Computed values

rhombohedral ordered Mg<sub>0.5</sub>Cd<sub>0.5</sub>SnO<sub>3</sub> [R3] by HSE06 → energy of formation -1.76 eV per atom
cubic Sc-Ru-In compound ScRu<sub>2</sub>In [Fm-3m] by r2SCAN → density 9.16 g/cm³, cohesive energy 5.06 eV/atom, states at Fermi level 1.198 per eV per atom
cubic Li<sub>2</sub>S, under biaxial strain of +3% in the (110) plane, other dimensions fixed by PET-MAD-S 1.6 (machine-learned potential) (remark: without LO-TO splitting) → top optical phonon 357 cm⁻¹ [experiment: unstrained Li2S (Fm-3m): highest zone-centre phonon 373 cm⁻¹ (powder, Raman spectroscopy)]
hexagonal Ta-Al compound TaAl<sub>5</sub> [P6<sub>3</sub>22] by LDA → density of states within about 0.4 eV of the Fermi level 0.527 states/eV per atom
RbCoGe2O6 [Cmcm] by r²SCAN+rVV10 → density 4.57 g/cm³, energy above competing phases 8 meV/atom, cohesive energy 4.93 eV/atom
tetragonal Th<sub>2</sub>O<sub>2</sub>NH [P-4m2] by HSE06 → calculated band gap 2.92 eV
B2 NiGa [Pm-3m] by PBEsol → density of states within about 0.2 eV of the Fermi level 0.428 states/eV per atom, mean Fermi velocity 7.294 10⁵ m/s, shear modulus (Hill average) 47.98 GPa, Young's modulus (Hill average) 132.0 GPa, elastic constant C11 198.1 GPa, elastic constant C12 165.4 GPa
GdRhSi [Pnma] by r2SCAN → bulk modulus 123 GPa
monoclinic Na<sub>5</sub>Co<sub>3</sub>Mn<sub>2</sub>O<sub>10</sub> (sodium cobalt manganese oxide) [C2/m] by r²SCAN+U (remark: the magnetic order is undecided) → largest atomic moment 2.97 μB, magnetisation 0.00 T, lead of parallel spins over the best other order -19 meV per magnetic atom
rhombohedral Ba<sub>3</sub>Mn<sub>2</sub>O<sub>8</sub> (barium manganese oxide) [R-3m] by r²SCAN+U → density 5.33 g/cm³, energy above competing phases 0 meV/atom [experiment: density 5.25 g/cm³]
monoclinic La<sub>2</sub>GeCl<sub>2</sub> [C2/m] by r²SCAN+rVV10 → highest plasma frequency 3.34 eV, ratio of the highest to the middle plasma frequency 3.2
rhombohedral ZrNBr [R-3m], two-dimensional (2D) nanosheet, 1 ML by PET-OMat-S+D3(BJ) (machine-learned potential) → cleavage energy 0.31 J/m²